Computed values

| Crystal | Symmetry | System | Theory | Remark | Result | experiment |
|---|---|---|---|---|---|---|
| rhombohedral ordered ZnTe₀.₂₅S₀.₇₅ | R3m, no. 160 | temperature: 300, mass of: S, mass: 79.0 | Boltzmann equation in r2SCAN+rVV10, with S's mass set to 79 | - | orientation-averaged phonon thermal conductivity at 300 K from the Boltzmann transport equation using r²SCAN and a modified mass for one element 11.79 W/mK; lattice thermal conductivity along the most conductive direction at 300 K (BTE, r2SCAN, atomic mass of one element changed) 13.00 W/mK; lattice thermal conductivity along the least conductive direction at 300 K (BTE, r2SCAN, one element's atomic mass modified) 9.36 W/mK; ratio of κph along the most conductive direction to that along the least conductive at 300 K with one element assigned a different mass (Boltzmann transport, r²SCAN meta-GGA) 1.39; orientationally averaged lattice thermal conductivity κl at 300 K with monoisotopic elements and mass substitution on one species (Peierls–Boltzmann equation, r2SCAN) 12.30 W/mK; mean phonon Γ/ω at 300 K (r2SCAN BTE, atomic mass of one species altered) 0.90 % | - |
| monoclinic Fe₄B₃ | C2/c, no. 15 | (001)-oriented surface, 7.4 Å slab | r²SCAN | doubtful: it includes the strain energy of another functional's geometry | specific surface energy 3.42 J/m² | - |
| monoclinic Al₄CuCo₃ | P2/m, no. 10 | - | PBEsol | - | Debye characteristic temperature from elastic data 547.0 K | - |
| monoclinic CuBa₂F₇ | C2/c, no. 15 | - | r2SCAN shifted to the HSE06 gap | - | refractive index along the b axis at 589 nm 1.52; principal index of refraction at λ = 589 nm with vibration direction 17° from c 1.72; n(589 nm) at 59° from the a axis 1.76 | - |
| Ca2PdPt3Zn4 | P-4m2 | - | r²SCAN | - | Vzz(Ca) 0.93 ×10²¹ V/m²; ηQ(Ca) 0.44; magnitude of e²qQ/h at the Ca site 0.915 MHz; highest pure quadrupole resonance frequency of calcium 0.192 MHz; Vzz(Pd) 9.68 ×10²¹ V/m²; ηQ(Pd) 0.00 | - |
| CuAl2-type iron distannide | - | under biaxial strain of -1.6% in the (001) plane | PBEsol | - | volume 17.7 Å³ per atom | unstrained FeSn2 (I4/mcm): volume = 18.92 Å³/atom (295 K, diffraction) |
| ScCrPt4Ga2 | P4/mmm | - | r2SCAN + SOC | - | magnetocrystalline anisotropy K 2.81 MJ/m³; MCA energy 2.1 meV per magnetic atom | - |
| cubic TaP₂O₇ | Pa3̄, no. 205 | - | HSE06 | - | magnitude of the largest Ta magnetic moment within atomic spheres 0.40 μ_B | - |
| triclinic C₉H₉N₃O₂S₂ | P1̄, no. 2 | - | r2SCAN+rVV10 | - | ΔE(VB1–VB2) 0.21 eV | - |
| hexagonal Cu₃Rh₂Ba | P6/mmm, no. 191 | - | PBEsol | - | lowest optical phonon frequency at Γ (imaginary shown as negative) 72.81 cm⁻¹ | - |
| α-AuSe | C2/m | electrons | HSE06 + SOC | - | thermopower at 300 K for a doping level of 1e+18 cm⁻³ -17 μV/K; thermopower at 300 K for a doping level of 1e+19 cm⁻³ -17 μV/K; thermopower at 300 K for a doping level of 1e+20 cm⁻³ -15 μV/K; thermopower at 300 K for a doping level of 1e+21 cm⁻³ -25 μV/K | - |
| Zn2SiO4 | R-3 | Sb substituting for Zn (site 2 of 2), 1 in 12 | HISS | doubtful: differences from other cells or methods may come from unequal k-meshes, smearings or other settings | largest local magnetic moment (spin contribution) 0.174 μ_B | - |
| tetragonal ZnAgCa₆ | I4/mmm, no. 139 | - | r²SCAN | - | shear modulus of elasticity 13.8 GPa; tensile modulus 34.7 GPa; Poisson ratio 0.26; ρ_calc 2.56 g/cm^3; bulk modulus −V(∂P/∂V) 24.0 GPa; A^U 0.23 | - |
| monoclinic U₂LaRb₃Se₆ | C2/m, no. 12 | - | r2SCAN+rVV10 shifted to the HSE06 gap | - | calculated absorption edge offset above Eg 0.00 eV; absorption threshold for vertical transitions at α = 10 μm⁻¹ 1.27 eV; α_direct at λ = 589 nm 7.5 per μm; limiting efficiency of a 0.5-micrometre-thick solar cell based on the direct absorption spectrum 31.5 % | - |
| tetragonal vanadium mononitride (VN) | I4₁md, no. 109 | (110)-oriented surface, 6.6 Å slab | LDA | - | surface ionisation energy 3.67 eV | - |
| CsPa2F11 | Ibam | - | r²SCAN | - | avg. Bader vol. (Cs) 36.1 Å3; avg. Bader vol. (Pa) 15.4 Å3; avg. Bader vol. (F) 16.8 Å3 | - |
| Fe6Co5Ni | P-3m1 | (10-10) surface, 10.3 Å film | r²SCAN | - | specific surface energy 2.75 J/m² | - |
| monoclinic SnIn₂Zn₂ | P2/m, no. 10 | - | r²SCAN | - | spectral reflectance R(λ) at 450 nm 86 %; spectral reflectance R(λ) at 550 nm 86 %; spectral reflectance R(λ) at 633 nm 87 %; spectral reflectance R(λ) at 650 nm 87 % | - |
| cubic perovskite MgAgF₃ | Pm3̄m, no. 221 | - | r2SCAN+rVV10 | - | shear modulus of elasticity 46 GPa; tensile modulus 120 GPa | - |
| orthorhombic Pu₂Cs₃Br₇ | Cmmm, no. 65 | - | r2SCAN+rVV10 | - | N(EF) including spin-orbit coupling 0.23 per eV per atom | - |
| amorphous TeO2 | - | Ge on Te's site, mean over sites, Fermi level at the valence band's top, against Ge and trigonal Te | r²SCAN | the same calculation in HSE06 failed its lab check; a learned potential made the glass | E_form for charge state +1 -1.83 eV; E_form for charge state 0 -1.55 eV; E_form for charge state -1 0.99 eV; E_form for charge state -2 2.26 eV | - |
| tetragonal Ru₂SmGe₂ | I4/mmm, no. 139 | (101)-oriented surface, top layer half a layer of Sm, then Ru | r²SCAN | - | out-of-plane displacement of outer samarium atoms (positive away from the slab centre) -0.40 Å | - |
| amorphous silicon-nitrogen-oxygen (36.4 at.% Si, 18.2 at.% N and 45.5 at.% O) | - | Mo substitutional on Si | HSE06 | this method missed its lab check in oxides; a learned potential made the glass; HSE06 spreads holes too much in silica; only 3 of 6 sites gave a value; often inside a band | std. dev. over sites, vertical level vs. VBM, +1 → +2 0.31 eV | - |
| monoclinic ZnMgKBr₅ | C2/c, no. 15 | - | r2SCAN+rVV10 | - | hole effective mass mh* at 9° to the [101] axis 1.1 mₑ; hole effective mass along [010] 4.7 mₑ; hole effective mass mh* at 13° to the [101̄] axis 8.0 mₑ | - |
| cubic monostrontium ruthenate | - | (100)-oriented surface, top layer SrO, then RuO₂ | r²SCAN | - | workfunction 2.37 eV | SrRuO3 (Pnma): work function = 4.95 eV |
| MgAl2TeSe3 | Cm | - | HSE06 | - | calculated smallest direct band-gap energy Eg,dir 2.53 eV; calculated band gap including spin-orbit coupling 2.35 eV | - |
| tetragonal Al₂CuCo₃ | P4mm, no. 99 | - | r²SCAN | - | electronic DOS in a window of about ±0.4 eV centered on the Fermi energy 0.613 states/eV per atom; DOS spin polarization near EF -25.98 %; largest local magnetic moment (spin contribution) 1.754 μ_B | - |
| cubic Si₄CS₆ | F4̄3m, no. 216 | - | r2SCAN+rVV10 | - | volume 19.2 Å³ per atom | - |
| monoclinic YBr₂Cl | C2/m, no. 12 | - | r2SCAN+rVV10 | - | convex hull distance ΔE_hull 13 meV per atom; cohesive energy per atom 4.46 eV atom⁻¹; ρ_calc 3.54 g/cm^3 | - |
| cubic VN (100) covered by cubic V₃Ge (100) | - | - | r2SCAN+rVV10 | - | W_sep 3.08 J/m²; minimum interfacial distance 1.88 Å; ΔΦ (V₃Ge relative to VN) -0.0959 eV | - |
| (Ga₀.₈₉₆Al₀.₁₀₄)₂O₃ | R3̄c, no. 167 | statistically disordered mixed crystal | r²SCAN | - | volume 9.5 Å³ per atom | - |
| cubic TlTm | Pm3̄m, no. 221 | - | r²SCAN | - | Drude plasma energy ħΩ_p 5.11 eV; root-mean-square Fermi velocity 5.90 ×10⁵ m/s; product of electrical resistivity ρ and carrier mean free path λ 14.3 ×10⁻¹⁶ Ω m² | - |